{"compound": "Y2GeO4(CO3)", "space_group": "P-1", "method": "HSE06 hybrid DFT", "theoretical E_g^dir [eV]": 6.24, "theoretical band gap with SOC [eV]": 6.24}
{"compound": "NiPdIrO6", "space_group": "P-31c", "method": "r2SCAN+U", "theoretical E_g^dir [eV]": 0.12, "theoretical band gap with SOC [eV]": 0.00}
{"compound": "RaNH", "space_group": "I4mm", "method": "r2SCAN meta-GGA", "theoretical E_g^dir [eV]": 1.80, "theoretical band gap with SOC [eV]": 1.17}
{"compound": "RbTlSiS3", "space_group": "C2/m", "method": "HSE06 hybrid DFT", "theoretical E_g^dir [eV]": 3.50, "theoretical band gap with SOC [eV]": 3.06, "theoretical spin-orbit-corrected direct band-gap energy [eV]": 3.31}
{"compound": "Bi3Ga5O12", "space_group": "Ia-3d", "method": "r2SCAN meta-GGA", "theoretical E_g^dir [eV]": 3.80, "theoretical band gap with SOC [eV]": 3.06}
{"compound": "C16H32In2N4", "space_group": "P-1", "method": "HSE06 hybrid DFT", "theoretical E_g^dir [eV]": 5.14, "theoretical band gap with SOC [eV]": 5.14}
{"compound": "RbFeInF6", "space_group": "C2", "method": "HSE06 hybrid DFT", "theoretical E_g^dir [eV]": 2.93}
{"compound": "CaNpO4", "space_group": "C2/m", "method": "HSE06 hybrid DFT", "theoretical E_g^dir [eV]": 2.64, "theoretical band gap with SOC [eV]": 2.27}
{"compound": "YZrF7", "space_group": "P21", "method": "HSE06 hybrid DFT", "theoretical E_g^dir [eV]": 8.43, "theoretical band gap with SOC [eV]": 8.41}
{"compound": "MgHgSe2", "space_group": "P3m1", "method": "HSE06 hybrid DFT", "theoretical E_g^dir [eV]": 1.11, "theoretical band gap with SOC [eV]": 0.98, "theoretical spin-orbit-corrected direct band-gap energy [eV]": 0.98}
{"compound": "LiMg3(PO4)(P2O7)", "space_group": "Pnma", "method": "r2SCAN meta-GGA", "theoretical E_g^dir [eV]": 6.32}
{"compound": "Cu2MgV2O8", "space_group": "P21/c", "method": "HSE06 hybrid DFT", "theoretical E_g^dir [eV]": 3.43}
{"compound": "Lu3TiV7PO24", "space_group": "P1", "method": "HSE06 hybrid DFT", "theoretical E_g^dir [eV]": 2.67, "density [g/cc]": 5.50, "energy relative to the most stable decomposition products [meV/atom]": 165}
{"compound": "Gd3TaO7", "space_group": "Cmcm", "method": "HSE06 hybrid DFT", "theoretical E_g^dir [eV]": 4.90, "theoretical band gap with SOC [eV]": 4.80}
{"compound": "Cs3NaV2Br9", "space_group": "C2/m", "method": "HSE06 hybrid DFT", "theoretical E_g^dir [eV]": 0.83}
{"compound": "Sr2ThZrN4", "space_group": "P2/m", "method": "HSE06 hybrid DFT", "theoretical E_g^dir [eV]": 1.02, "theoretical band gap with SOC [eV]": 0.81, "theoretical spin-orbit-corrected direct band-gap energy [eV]": 0.81}
{"compound": "CuMg2AlSe4", "space_group": "I-42m", "method": "HSE06 hybrid DFT", "theoretical E_g^dir [eV]": 2.72, "theoretical band gap with SOC [eV]": 2.67}
{"compound": "Ag5Hf2F13", "space_group": "P-1", "method": "HSE06 hybrid DFT", "theoretical E_g^dir [eV]": 3.49, "theoretical band gap with SOC [eV]": 3.29}
{"compound": "LiIn2AsO6", "space_group": "R3", "method": "HSE06 hybrid DFT", "theoretical E_g^dir [eV]": 3.78, "theoretical band gap with SOC [eV]": 3.74}
{"compound": "NaCuCl4", "space_group": "P2_1/c", "method": "HSE06 hybrid DFT", "theoretical E_g^dir [eV]": 1.85, "theoretical band gap with SOC [eV]": 1.77}
{"compound": "NaBiS2", "space_group": "C2/c", "experiment": "NaBiS2 (alloy, Fm-3m): band gap = 1.4 eV (nanostructure, optical absorption)", "method": "r2SCAN+rVV10", "theoretical E_g^dir [eV]": 1.60}
{"compound": "Cs2FeAlSe4", "space_group": "C2", "method": "HSE06 hybrid DFT", "theoretical E_g^dir [eV]": 2.50}
{"compound": "CaPbSn2S4", "space_group": "P2/m", "method": "r2SCAN+rVV10", "theoretical E_g^dir [eV]": 0.23, "theoretical band gap with SOC [eV]": 0.08}
{"compound": "Cs6SnCl8", "space_group": "R-3", "method": "HSE06 hybrid DFT", "theoretical E_g^dir [eV]": 4.73, "theoretical band gap with SOC [eV]": 4.60, "theoretical spin-orbit-corrected direct band-gap energy [eV]": 4.61}